First-principles data

Compound, Symmetry, System, Functional, Result, experiment
Nb3Sb, Pm-3n, +1.2% biaxial strain in the (110) plane, r2SCAN+SOC, V/N 18.6 Å³ per atom, unstrained Nb3Sb (Pm-3n): volume 18.24 Å³/atom (diffraction)
Ca3PdAl3Si2, P-62m, -, r2SCAN, ε_2^inter(0.5 eV) 8.0; ε_2^inter(0.75 eV) 7.0; ε_2^inter(1 eV) 19; ε_2^inter(1.25 eV) 32; ε_2^inter(1.5 eV) 25; ε_2^inter(2 eV) 23, -
orthorhombic HoRuB4, "Pbam, No. 55", -, r2SCAN, enthalpy of formation -0.71 eV per atom, -
tetragonal La24MnPdCu22Bi32, "I-4, No. 82", -, r2SCAN+rVV10, V/N 25.4 Å³ per atom, -